crystal  space group  expt.  theory  remark  formation energy [eV/atom]
KPuS2O8  P-1  -  DFT-r2SCAN  -  -2.18
Cu3Au-type PbPd3  -  formation enthalpy -118 kJ/mol (by direct synthesis calorimetry)  vdW-DF2  -  -0.22
scandium chromium boride ScCrB4  Cmmm  -  revTPSS  doubtful: it includes the strain energy of another functional's geometry  -0.74
Sr-Pd-Ag compound Sr2Pd3Ag4  Fmmm  -  DFT-PBEsol  -  -0.35
CsTlCu2I4  I222  -  r²SCAN+rVV10  -  -0.64
RbMnScTe3  Cmcm  -  r²SCAN+rVV10  -  -1.19
sodium manganese bromide Na3Mn2Br8  C2/m  -  r²SCAN+U+rVV10  -  -1.33
Cd2Li2PSb  R3m  -  AM05  -  -0.35